Calculated properties

| Crystal | Space group | System | experimental value | Functional | Remark | Result |
|---|---|---|---|---|---|---|
| Zn3SSeTe | Imm2 | iodine at the selenium position (I_Se), substitution level 1/5 | - | r2SCAN+D4 | - | calculated widest DOS gap near the Fermi level EF 1.594 eV; calculated HOMO-LUMO gap 0.000 eV |
| TlHgRbCl6 | P312 | - | - | DD-PBE0 | - | calculated widest DOS gap near the Fermi level EF 4.715 eV; calculated HOMO-LUMO gap 4.715 eV |
| NiY2F8 | C2/m | neutral xenon interstitial (Xe_i), cell size N_atoms = 33 | - | HISS | - | calculated widest DOS gap near the Fermi level EF 6.434 eV; calculated HOMO-LUMO gap 6.434 eV; total spin moment ms of the cell 6 μB; maximum spin magnetic moment on a single atom 1.807 μB |
| La2O3 | R-3c | N substituting for O, 1 in 18 | undoped La2O3 (P-3m1): band gap 5.4 eV | MN15 | doubtful | calculated widest DOS gap near the Fermi level EF 4.250 eV |
| PtSn3S7Te | R3m | bismuth at the tin position (Bi_Sn), substitution level 1/6 | - | HSE06 | - | calculated widest DOS gap near the Fermi level EF 0.526 eV; calculated HOMO-LUMO gap 0.000 eV |
| Al6GaP2As5 | R3m | silicon at the aluminum position (Si_Al) (site 6 of 6), substitution level 1/18 | - | HSE06 | doubtful: the k-mesh, or the interpolation on it, may be too coarse | calculated widest DOS gap near the Fermi level EF 1.597 eV; total spin moment ms of the cell 1 μB; maximum spin magnetic moment on a single atom 0.093 μB |
| GeI2 (germanium(II) iodide) | P63mc | lead at the germanium position (Pb_Ge), substitution level 1/8 | undoped GeI2 (P-3m1): band gap 2.59 eV (optical measurement) | B3PW91 | - | calculated widest DOS gap near the Fermi level EF 2.979 eV; calculated HOMO-LUMO gap 2.979 eV |
| zinc-blende CdSe | F-43m | - | band gap 1.7 eV (sphalerite, 300 K, direct) | r2SCAN0 | - | calculated widest DOS gap near the Fermi level EF 2.421 eV; calculated HOMO-LUMO gap 2.421 eV |
| Zr3PbO7 | P21/m | phosphorus at the oxygen position (P_O) (site 6 of 7), substitution level 1/28 | - | HSE06 | - | calculated widest DOS gap near the Fermi level EF 1.875 eV; calculated HOMO-LUMO gap 1.763 eV; total spin moment ms of the cell 1 μB; maximum spin magnetic moment on a single atom 0.430 μB |
| Ag2TeS2Se | Cmc21 | Sb substituting for Se, 1 in 4 | - | WC | - | calculated widest DOS gap near the Fermi level EF 0.396 eV; calculated HOMO-LUMO gap 0.000 eV |
| TaLaN2O | Fmm2 | arsenic at the nitrogen position (As_N) (6-fold site), substitution level 1/16 | undoped TaLaN2O (monoclinic perovskite, C2/m): band gap 1.95 eV (powder, UV-vis diffuse reflectance) | HSE06 | - | calculated widest DOS gap near the Fermi level EF 1.536 eV; calculated HOMO-LUMO gap 1.536 eV |